Q: What does r2SCAN+U give for rubidium silver plutonium chloride (Rb₂AgPuCl₆) (I4/m, no. 87)?
A: The absolute value of the spin moment μS at the Pu site (SOC included) is 4.55 Bohr magnetons and the total spin moment (SOC included) is 4.86 μB per formula unit.

Task: estimate the r2SCAN+rVV10 with HSE06 band edges result for ZnSnP₂ (100) (I4̄2d) covered by Ge (100) (Fd3̄m), coincidence cell 2 (remark: this method missed its lab check).
Answer: valence band offset Ev(Ge) − Ev(ZnSnP₂) 0.84 eV and conduction band offset Ec(Ge) − Ec(ZnSnP₂) -0.21 eV

Task: estimate the GGA-PBEsol result for the neutral point defect Mo_Al (next to 4 Al, 2 Mo, 2 Nb and 4 Ni) in NbMoNi₂Al₄ intermetallic (P4̄m2, no. 115) (32-atom cell, from the pure elements).
Answer: E_f 0.71 eV

Task: estimate the r²SCAN result for the neutral point defect V_Mo (site 1 of 5) in Nb₃Mo₅CN₇ (Pm, no. 6) (32-atom cell).
Answer: average DOS within approximately ±0.4 eV of the Fermi level 0.378 states/eV per atom

Task: estimate the LDA result for Ti₄Ir₂Co intermetallic (R3̄m, no. 166).
Answer: average DOS within approximately ±0.2 eV of the Fermi level 1.007 states/eV per atom and maximum site-projected spin moment 0.001 Bohr magnetons

Task: estimate the r2SCAN+rVV10 with HSE06 band edges result for the point defect Biᵢ in Ba₂MgBi₂ intermetallic (Cmc2₁, no. 36) (in the growth that favours it most) (remark: further charges may be stable).
Answer: formation energy for EF in the middle of the band gap 1.27 eV

Task: estimate the HSE06 result for MgAg₂SiTe₄ (I4̄2m, no. 121).
Answer: calculated electronic band gap 1.43 eV

Task: estimate the r²SCAN result for ZrSi₂N₄ (Cc, no. 9).
Answer: ρ_calc 3.92 g/cm3, ΔE vs. competing phases 131 meV atom⁻¹ and energy of cohesion 6.21 eV per atom

Q: What does r2SCAN+rVV10 shifted to the HSE06 gap give for KSrPuBr6 (P-31c)?
A: The absorption threshold for vertical transitions at α = 1 μm⁻¹ is 5.39 eV, the calculated E_onset − Eg is 1.86 eV, the absorption threshold for vertical transitions at α = 10 μm⁻¹ is 6.02 eV, the coefficient of direct absorption for 589 nm light is 0.00 per μm and the photovoltaic efficiency limit of a 0.5 μm film from direct optical transitions is 0.1 %.

Task: estimate the r²SCAN result for ScPt₁₂Sn₃ intermetallic (P4/mmm, no. 123).
Answer: optical reflectivity R at 450 nm 59 %, optical reflectivity R at 550 nm 63 %, optical reflectivity R at 633 nm 60 % and optical reflectivity R at 650 nm 59 %

Q: What does r²SCAN give for Mn₂VSn intermetallic (Fm3̄m, no. 225)?
A: The ε′(633 nm) is 6.5 and the imaginary part of the dielectric function at 633 nm is 31.

Task: estimate the TASK result for a PbCdOCl₂(0 1 0) slab (P2₁/c, no. 14) (12.1 Å film).
Answer: E_vac − E_CBM 2.58 eV

Task: estimate the r²SCAN result for Cd₆InSb₄I₃ (R3, no. 146).
Answer: calculated electronic band gap 0.93 eV

Task: estimate the r²SCAN result for ScO (scandium monoxide) (P6₃/mmc, no. 194).
Answer: ε2^inter(3 eV) 11 and ε2^inter(5 eV) 1.5

Task: estimate the HSE06 result for H interstitial at the Au(001)/β-Ga₂O₃(100) interface (2.83×10¹⁴ per cm²) (remark: a lone dopant may differ; an idealized interface; the same calculation in r2SCAN failed its lab check on Si and Ge).
Answer: segregation energy from bulk β-Ga₂O₃ -1.31 eV, dopant segregation energy (interface minus Au bulk) -0.64 eV, partition energy (inside Au less inside β-Ga2O3) -0.67 eV and electron barrier change due to interface doping, ΦBn(doped) − ΦBn(clean) 0.20 eV

Q: What does r2SCAN+rVV10 give for silver rhenium bromide (Ag₃ReBr₇) (Cm, no. 8)?
A: The hull distance is 55 meV atom⁻¹, the energy of cohesion is 2.91 eV per atom, the ρ_calc is 5.71 g/cm3 and the formation energy with SOC is -0.366 eV per atom.

Task: estimate the r²SCAN result for CaScAlSiO₆ (C2, no. 5).
Answer: shortest Si–O distance 1.61 angstrom, shortest Al–O distance 1.72 angstrom, shortest Sc–O distance 1.99 angstrom and shortest Ca–O distance 2.33 angstrom

Task: estimate the r2SCAN+rVV10 with HSE06 band edges result for InOBr on SbI3 (remark: this method failed a lab check: barrier for holes).
Answer: valence band offset Ev(SbI₃) − Ev(InOBr) 1.52 eV

Q: What does PET-OMAD-S (machine-learned potential) give for Zr₂Pd₄HgAu intermetallic (Cmmm, no. 65)?
A: The volume is 16.7 Å³/atom.

Q: What does HSE06 give for NaMnBi intermetallic (P4/nmm, no. 129)?
A: The net magnetization is 0.00 μB per atom.

Task: estimate the r²SCAN result for In (I4/mmm).
Answer: ε′(633 nm) -41 and imaginary part of the dielectric function at 633 nm 15

Q: What does r2SCAN+D3(BJ) give for 1T-vanadium disulfide (+2.4% uniaxial strain along [11-20], other dimensions held)?
A: The lowest zone-center optical phonon frequency (negative if imaginary) is 92.68 1/cm.

Task: estimate the r2SCAN+U result for bismuth vanadium oxide (BiVO₃) (P2₁/c, no. 14).
Answer: elastic stiffness C11 260 GPa, elastic stiffness C12 145 GPa, elastic stiffness C13 128 GPa, elastic stiffness C22 264 GPa, elastic stiffness C23 128 GPa and elastic stiffness C33 284 GPa

Q: What does EAM (force field) give for MgWPd6 (P4/mmm)?
A: The lowest zone-center optical phonon frequency (negative if imaginary) is 85.48 1/cm.

Q: What does r2SCAN+rVV10 give for barium strontium calcium selenide (Ba₂SrCaSe₄) (P2/m, no. 10) (at 600 K)?
A: The phonon frequency at 50% of cumulative κ_lat (grain size 100 nm) is 55 1/cm and the phonon frequency at 90% of cumulative κ_lat (grain size 100 nm) is 104 1/cm.

Q: What does r²SCAN give for NiAs-type PtSn (P63/mmc) (-0.75% biaxial strain in the (0001) plane)?
A: The volume is 20.1 Å³/atom.
In the lab, unstrained PtSn (P63/mmc) shows a volume of 19.91 Å³/atom (diffraction).

Q: What does r2SCAN+rVV10 shifted to the HSE06 gap give for FrNa₂AsS₄ (I4̄2m, no. 121)?
A: The absorption threshold for vertical transitions at α = 1 μm⁻¹ is 3.75 eV, the calculated E_onset − Eg is 0.52 eV, the absorption threshold for vertical transitions at α = 10 μm⁻¹ is 4.28 eV, the coefficient of direct absorption for 589 nm light is 0.00 per μm and the photovoltaic efficiency limit of a 0.5 μm film from direct optical transitions is 0.7 %.

Task: estimate the r2SCAN+rVV10 result for a film of LaAlO₃ (101̄4) (R3̄c) (distorted by relaxation) on Al (110) (Fm3̄m) (remark: this method missed its lab check).
Answer: bulk static dielectric constant of the film material along the film normal 26.4 and clamped-ion bulk permittivity of the film material in the film thickness direction 4.42

Q: What does HSE06 give for potassium uranium tin telluride (K₂U₂SnTe₆) (C2/m, no. 12)?
A: The calculated electronic band gap is 1.39 eV.

Task: estimate the r²SCAN result for Li₂CaSiO₄ (lithium calcium silicate) (I4̄2m, no. 121) (at 600 K).
Answer: a-axis phonon thermal conductivity κph 4.3 W/(m·K), lattice thermal conductivity along the b axis 4.3 W/(m·K) and κ_lat (c axis) 2.9 W/(m·K)

Q: What does r²SCAN give for ThCd₂Sn intermetallic (P4/mmm, no. 123)?
A: The optical reflectivity R at 450 nm is 57 %, the optical reflectivity R at 550 nm is 60 %, the optical reflectivity R at 633 nm is 66 % and the optical reflectivity R at 650 nm is 67 %.

Q: What does GGA-PBEsol give for gallium aluminum antimonide (GaAl₂Sb₃) (P3m1, no. 156) (at 6 GPa)?
A: The volume is 26.5 Å³/atom.